Ba₂SnS₄ (space group P2₁/c, No. 14); an estimate of Ce³⁺'s light (PBEsol ΔSCF and a learned potential's force constants); estimated Stokes shift of Ce³⁺ 0.53 eV; estimated width of each of Ce³⁺'s two emission bands at 300 K 284 meV
KGdI₄ (space group P1̄, No. 2); an estimate of Ce³⁺'s light (PBEsol ΔSCF and a learned potential's force constants); estimated Stokes shift of Ce³⁺ 0.14 eV; estimated width of each of Ce³⁺'s two emission bands at 300 K 144 meV
Y(SeO₃)F (space group P2₁/c, No. 14); an estimate of Ce³⁺'s light (r2SCAN+U ΔSCF and a learned potential's force constants); estimated Stokes shift of Ce³⁺ 0.35 eV; estimated width of each of Ce³⁺'s two emission bands at 300 K 248 meV
KBa₃Ga₅Se₁₀Cl₂ (space group P1, No. 1); an estimate of Ce³⁺'s light (r2SCAN+U ΔSCF and a learned potential's force constants); estimated Stokes shift of Ce³⁺ 0.21 eV; estimated width of each of Ce³⁺'s two emission bands at 300 K 174 meV